DFT results

r2SCAN+U run on Rb2PuO2Cl4 [C2/m] finished: volume per atom = 27.2 Å³/atom; vs lab value: volume 26.12 Å³/atom (100 K, diffraction)
HSE06 run on Cd4PbS4Se [R3m] finished: volume per atom = 28.0 Å³/atom
LDA run on Ga2InSbTe6 [Cm] finished: volume per atom = 29.5 Å³/atom
r2SCAN+U run on Cu7GaCr6O14 [R-3] finished: volume per atom = 10.9 Å³/atom